DFT results

Crystal; Symmetry; Method; Remark; Result; measured
Li₂C₆H₄O₈S₂·2H₂O; P1̄; r²SCAN and r²SCAN+rVV10; -; "high-frequency dielectric constant ε∞ 2.64; ε_ion 1.81; refractive index 1.63; birefringence Δn 0.242; reflectance R (hν < Eg) 0.057; αe 22.7 Å³ per formula unit"; -
cubic perovskite BaLiH₃; -; HSE06; -; "high-frequency dielectric constant ε∞ 4.46; refractive index 2.11; birefringence Δn 0.000; reflectance R (hν < Eg) 0.128; αe 8.18 Å³ per formula unit"; -
FeVP₂O₈F₂; P1̄; r²SCAN+U and HSE06; -; "high-frequency dielectric constant ε∞ 4.06; ε_ion 15.1; refractive index 2.02; birefringence Δn 0.403; reflectance R (hν < Eg) 0.113; αe 20.1 Å³ per formula unit"; -
CuMg₂GaSe₄ (copper magnesium gallium selenide); I4̄2m; r2SCAN; -; "high-frequency dielectric constant ε∞ 6.14; ε_ion 2.39; refractive index 2.48; birefringence Δn 0.108; reflectance R (hν < Eg) 0.180; αe 29.0 Å³ per formula unit"; -
Sr3AlO4F; I4/mcm; r2SCAN; -; "high-frequency dielectric constant ε∞ 3.19; ε_ion 13.9; refractive index 1.79; birefringence Δn 0.007; reflectance R (hν < Eg) 0.080; αe 12.8 Å³ per formula unit"; -
KMgH₉C₂O₁₀; P1̄; HSE06; -; "high-frequency dielectric constant ε∞ 2.24; refractive index 1.50; birefringence Δn 0.124; reflectance R (hν < Eg) 0.040; αe 14.6 Å³ per formula unit"; refractive index 1.51 (triclinic, at 589 nm, middle principal value)
Li13P4N10Br3; Fm-3m; r2SCAN; has imaginary modes; "high-frequency dielectric constant ε∞ 3.58; refractive index 1.89; birefringence Δn 0.000; reflectance R (hν < Eg) 0.095; αe 37.8 Å³ per formula unit; highest polar LO phonon frequency 1133 cm-1"; -
Ba2ScTaS6; P21/c; r2SCAN; -; "high-frequency dielectric constant ε∞ 9.10; ε_ion 85.3; refractive index 3.02; birefringence Δn 0.025; reflectance R (hν < Eg) 0.252; αe 41.8 Å³ per formula unit"; -
Al₂ZnTe₂Se₂; P1; r²SCAN and r²SCAN+rVV10; -; "high-frequency dielectric constant ε∞ 6.59; ε_ion 2.53; refractive index 2.57; birefringence Δn 0.060; reflectance R (hν < Eg) 0.193; αe 29.4 Å³ per formula unit"; -
Mo₂WTe₂Se₄; P3m1; r²SCAN and r²SCAN+rVV10; -; "high-frequency dielectric constant ε∞ 13.1; ε_ion 0.54; refractive index 3.62; birefringence Δn 1.581; reflectance R (hν < Eg) 0.322; αe 39.4 Å³ per formula unit"; -
MgBeSi2As4; I-4; r2SCAN; -; "high-frequency dielectric constant ε∞ 9.40; ε_ion 1.65; refractive index 3.07; birefringence Δn 0.068; reflectance R (hν < Eg) 0.258; αe 29.8 Å³ per formula unit"; -
Mo₂WSe₂S₄; P3m1; HSE06; -; "high-frequency dielectric constant ε∞ 11.0; refractive index 3.31; birefringence Δn 1.488; reflectance R (hν < Eg) 0.287; αe 32.2 Å³ per formula unit"; -
KTlCl₄ (potassium thallium chloride); I4₁/a; HSE06; -; "high-frequency dielectric constant ε∞ 2.91; refractive index 1.71; birefringence Δn 0.013; reflectance R (hν < Eg) 0.068; αe 16.4 Å³ per formula unit"; -
Bi₄Ge₃O₁₂; I4̄3d; HSE06+D3; -; high-frequency dielectric constant ε∞ 3.98; electronic permittivity 4.33 (at room temperature, by infrared reflectivity, on a single crystal)
Y₂GeRuO₈; C2; r²SCAN and HSE06; -; "high-frequency dielectric constant ε∞ 4.80; ε_ion 31.3; refractive index 2.19; birefringence Δn 0.153; reflectance R (hν < Eg) 0.139; αe 18.9 Å³ per formula unit"; -
ScCu₂LaO₂Se₂; P4mm; HSE06; -; "high-frequency dielectric constant ε∞ 7.12; refractive index 2.67; birefringence Δn 0.181; reflectance R (hν < Eg) 0.207; αe 21.2 Å³ per formula unit"; -
Mg₆Sn₂Ge (magnesium tin germanide); P3̄m1; r2SCAN; -; "high-frequency dielectric constant ε∞ 14.8; ε_ion 7.08; refractive index 3.85; birefringence Δn 0.012; reflectance R (hν < Eg) 0.345; αe 42.9 Å³ per formula unit"; -
YCoC₆N₆; P6₃/mmc; r2SCAN; -; "high-frequency dielectric constant ε∞ 2.36; ε_ion 0.94; refractive index 1.54; birefringence Δn 0.043; reflectance R (hν < Eg) 0.045; αe 23.0 Å³ per formula unit"; -
Sr₂BaSi₃O₉; P1̄; r2SCAN; -; "high-frequency dielectric constant ε∞ 2.82; ε_ion 7.13; refractive index 1.68; birefringence Δn 0.024; reflectance R (hν < Eg) 0.064; αe 19.6 Å³ per formula unit"; -
CuSe₂O₅; C2/c; r²SCAN+rVV10 and HSE06; -; "high-frequency dielectric constant ε∞ 3.63; ε_ion 3.96; refractive index 1.91; birefringence Δn 0.135; reflectance R (hν < Eg) 0.097; αe 12.1 Å³ per formula unit"; -
Rb₂KHoF₆ (rubidium potassium holmium fluoride); P2₁/c; HSE06; -; "high-frequency dielectric constant ε∞ 1.95; refractive index 1.40; birefringence Δn 0.004; reflectance R (hν < Eg) 0.027; αe 11.2 Å³ per formula unit"; -
Li₂HfO₃ (lithium hafnium oxide); C2/c; HSE06; -; "high-frequency dielectric constant ε∞ 3.57; refractive index 1.89; birefringence Δn 0.110; reflectance R (hν < Eg) 0.095; αe 6.57 Å³ per formula unit"; -
CaFeO2Cl; C2/m; HSE06; -; "high-frequency dielectric constant ε∞ 3.60; refractive index 1.90; birefringence Δn 0.175; reflectance R (hν < Eg) 0.096; αe 9.01 Å³ per formula unit"; -
Tl₂HgSnTe₄ (thallium mercury tin telluride); I4̄2m; r²SCAN and r²SCAN+rVV10; -; "high-frequency dielectric constant ε∞ 13.6; ε_ion 18.0; refractive index 3.69; birefringence Δn 0.313; reflectance R (hν < Eg) 0.329; αe 50.2 Å³ per formula unit"; -
Gd2Ti2O7; Fd-3m; HSE06; -; "high-frequency dielectric constant ε∞ 4.98; refractive index 2.23; birefringence Δn 0.000; reflectance R (hν < Eg) 0.145; αe 17.9 Å³ per formula unit"; Gd2Ti2O7 (Fd-3m): refractive index 2.34 (film, approximate)
Na2Te2O7; Imma; HSE06; -; "high-frequency dielectric constant ε∞ 3.36; refractive index 1.83; birefringence Δn 0.064; reflectance R (hν < Eg) 0.086; αe 14.4 Å³ per formula unit"; -
CaSi₆N₈; Imm2; HSE06; -; "high-frequency dielectric constant ε∞ 4.14; refractive index 2.04; birefringence Δn 0.047; reflectance R (hν < Eg) 0.116; αe 21.4 Å³ per formula unit"; -
MnCr2Se2S2; F-43m; r²SCAN and HSE06; -; "high-frequency dielectric constant ε∞ 8.12; ε_ion 2.59; refractive index 2.85; birefringence Δn 0.000; reflectance R (hν < Eg) 0.231; αe 23.5 Å³ per formula unit"; -
CsSb₂F₇; C2/c; HSE06; -; "high-frequency dielectric constant ε∞ 2.46; refractive index 1.57; birefringence Δn 0.058; reflectance R (hν < Eg) 0.049; αe 14.3 Å³ per formula unit"; -
TmAl₃C₃ (thulium aluminum carbide); P6₃/mmc; HSE06; -; "high-frequency dielectric constant ε∞ 9.07; refractive index 3.01; birefringence Δn 0.160; reflectance R (hν < Eg) 0.251; αe 14.9 Å³ per formula unit"; -
Ga2P3O9F3; P63/m; r2SCAN; -; "high-frequency dielectric constant ε∞ 2.42; ε_ion 3.08; refractive index 1.56; birefringence Δn 0.036; reflectance R (hν < Eg) 0.047; αe 16.4 Å³ per formula unit"; -
LaYTi₂O₆ (lanthanum yttrium titanium oxide); Pmc2₁; HSE06; -; "high-frequency dielectric constant ε∞ 4.98; refractive index 2.23; birefringence Δn 0.056; reflectance R (hν < Eg) 0.145; αe 16.5 Å³ per formula unit"; -